Calculated properties

PBEsol predicts that C [Fd-3m] has an isotropic shear modulus μ (Hill approximation) of 526.0 GPa, an isotropic Young's modulus in the Voigt–Reuss–Hill (VRH) scheme of 1136 GPa, an elastic tensor component C11 of 1069 GPa, an elastic tensor component C12 of 141.5 GPa and an elastic tensor component C44 of 572.3 GPa. Experimentally, it has a shear modulus of 536 GPa (diamond, treated as isotropic solid), a Young's modulus of 1000 GPa (diamond), a C11 of 1077 GPa (diamond, single crystal, 298 K), a C12 of 124 GPa (single crystal, 300 K) and a C44 of 576 GPa (cubic, single crystal).

HSE06 predicts that hexagonal AlLaSn [P6₃/mmc] has an isotropic shear modulus μ (Hill approximation) of 42.48 GPa, an isotropic Young's modulus in the Voigt–Reuss–Hill (VRH) scheme of 104.8 GPa, an elastic tensor component C11 of 132.3 GPa, an elastic tensor component C12 of 54.07 GPa, an elastic tensor component C13 of 39.90 GPa and an elastic tensor component C33 of 81.29 GPa.

PET-OMat-S (machine-learned potential) predicts that orthorhombic RuWO₅ [Amm2] has an isotropic shear modulus μ (Hill approximation) of 86.39 GPa, an isotropic Young's modulus in the Voigt–Reuss–Hill (VRH) scheme of 224.5 GPa, a Poisson's ratio νH in the Hill approximation of 0.299, a speed of sound (longitudinal, polycrystalline) of 6.828 km s⁻¹, a transverse elastic wave velocity in the polycrystal of 3.655 km s⁻¹ and a Debye temperature ΘD from the average sound velocity of 511.8 K.

MACE-MPA-0+D3(BJ) (machine-learned potential) gives triclinic H₂InI₂Br₃ [P1] an isotropic shear modulus μ (Hill approximation) of 4.03 GPa, an isotropic Young's modulus in the Voigt–Reuss–Hill (VRH) scheme of 9.92 GPa, a maximum phonon frequency at Γ (simulation cell) of 1852 cm^-1, an energy of mixing ΔE_mix (reference states: H₂InI₅ and H₂InBr₅, both in space group P1) of 6.615 meV atom⁻¹ and a Poisson's ratio νH in the Hill approximation of 0.230.

MACE-MPA-0 (machine-learned potential) gives tetragonal SrAu₂Zn₂ [P4/nmm] (on the lattice of SrAu2Al2) an isotropic shear modulus μ (Hill approximation) of 12.91 GPa, an isotropic Young's modulus in the Voigt–Reuss–Hill (VRH) scheme of 36.12 GPa, an elastic tensor component C11 of 84.65 GPa, an elastic tensor component C12 of 33.72 GPa, an elastic tensor component C13 of 58.80 GPa and an elastic tensor component C33 of 72.07 GPa.

SevenNet-0 (machine-learned potential) predicts that monoclinic MgZn₄SeS₂Te₂ [Cm] has an isotropic shear modulus μ (Hill approximation) of 16.59 GPa, an isotropic Young's modulus in the Voigt–Reuss–Hill (VRH) scheme of 44.85 GPa, a maximum phonon frequency at Γ (simulation cell) of 292.1 cm^-1, an energy of mixing ΔE_mix (reference states: MgZn₄Se₃Te₂ and MgZn₄S₃Te₂, both in space group Cm) of -6.359 meV atom⁻¹, a Poisson's ratio νH in the Hill approximation of 0.351 and a speed of sound (longitudinal, polycrystalline) of 3.995 km s⁻¹.

PBEsol predicts that ScAl2N3 [I-4m2] has an isotropic shear modulus μ (Hill approximation) of 69.26 GPa, an isotropic Young's modulus in the Voigt–Reuss–Hill (VRH) scheme of 184.1 GPa, an elastic tensor component C11 of 329.7 GPa, an elastic tensor component C12 of 57.40 GPa and an elastic tensor component C13 of 149.3 GPa.

PET-OMAD-S (machine-learned potential) predicts that trigonal Sb₂AlP₂As [P3̄m1] has an isotropic shear modulus μ (Hill approximation) of 36.35 GPa, an isotropic Young's modulus in the Voigt–Reuss–Hill (VRH) scheme of 95.19 GPa, an elastic tensor component C11 of 127.3 GPa, an elastic tensor component C12 of 49.98 GPa, an elastic tensor component C13 of 69.56 GPa and an elastic tensor component C33 of 116.3 GPa.

PBEsol predicts that monoclinic RbK₂TlCl₄ [P2/m] has an isotropic shear modulus μ (Hill approximation) of 9.02 GPa, an isotropic Young's modulus in the Voigt–Reuss–Hill (VRH) scheme of 23.38 GPa, a Poisson's ratio νH in the Hill approximation of 0.295, a speed of sound (longitudinal, polycrystalline) of 3.057 km s⁻¹ and a transverse elastic wave velocity in the polycrystal of 1.648 km s⁻¹.

PET-OMat-S (machine-learned potential) predicts that HfRh2Ga [I4/mmm] has an isotropic shear modulus μ (Hill approximation) of 73.08 GPa, an isotropic Young's modulus in the Voigt–Reuss–Hill (VRH) scheme of 194.1 GPa, an elastic tensor component C11 of 252.6 GPa, an elastic tensor component C12 of 151.2 GPa, an elastic tensor component C13 of 156.3 GPa and an elastic tensor component C33 of 255.8 GPa.

GFN1-xTB (tight binding) gives tetragonal CGe₃ [P4̄m2] an isotropic shear modulus μ (Hill approximation) of 46.65 GPa, an isotropic Young's modulus in the Voigt–Reuss–Hill (VRH) scheme of 120.4 GPa, an elastic tensor component C11 of 162.9 GPa, an elastic tensor component C12 of 57.74 GPa, an elastic tensor component C13 of 66.80 GPa and an elastic tensor component C33 of 152.0 GPa.

LDA predicts that PbZrS3 [Pm-3m] has an isotropic shear modulus μ (Hill approximation) of 31.69 GPa, an isotropic Young's modulus in the Voigt–Reuss–Hill (VRH) scheme of 84.97 GPa, an elastic tensor component C11 of 166.9 GPa, an elastic tensor component C12 of 49.93 GPa and an elastic tensor component C44 of 20.49 GPa.